Lattice constant a: theory against experiment

Pd2TiIn (Fm-3m): calculated: revPBE+D3 6.332 Å; r²SCAN 6.401 Å; GGA-PBE 6.455 Å; SCAN 6.374 Å; LDA 6.299 Å; PBE0 6.421 Å; GGA-PBEsol 6.36 Å; HSE 6.406 Å | measured: 6.365 Å
spinel CdFe2O4 (Fd-3m): calculated: r2SCAN+D4 8.688 Å; HSE 8.712 Å; HSEsol 8.635 Å; r²SCAN 8.71 Å; HSE06+D3 8.664 Å; GGA-PBE 8.779 Å; GGA-PBEsol 8.354 Å; PBE0 8.71 Å | measured: 8.69 Å (cF56)
ScFe6Ge6 (P6/mmm): calculated: GGA-PBE 5.044 Å | measured: 5.082 Å (powder X-ray diffraction)
Zn2SiO4 (I-42d): calculated: GGA-PBE 7.123 Å; HSE 7.039 Å; GGA-PBEsol 7.033 Å; r²SCAN 7.013 Å | measured: 7.007 Å (diffraction structure refinement)
K2IrF6 (P-3m1): calculated: r²SCAN 5.767 Å; GGA-PBEsol 5.773 Å | measured: 5.8 Å (hexagonal, X-ray powder diffraction); 5.789 Å (diffraction)
AuCu3-type PuPt3: calculated: GGA-PBEsol 4.078 Å | measured: 4.103 Å (AuCu3 type)
tetragonal EuVO4 (I41/amd): calculated: HSE 7.244 Å; optB88-vdW 7.292 Å; LDA 7.145 Å; r²SCAN 7.25 Å; PBE0 7.243 Å; GGA-PBEsol 7.235 Å; PBE+U 7.338 Å; GGA-PBE 7.339 Å | measured: 7.241 Å (zircon, 300 K, powder XRD); 7.236 Å (powder XRD at ambient conditions)
Hf2Ge (I4/mcm): calculated: GGA-PBE 6.632 Å; GGA-PBEsol 6.548 Å; r²SCAN 6.596 Å | measured: 6.58 Å (CuAl2 type); 6.596 Å (polycrystal, X-ray powder diffraction); 6.574 Å (CuAl2 type); 6.595 Å (polycrystal, powder X-ray diffraction)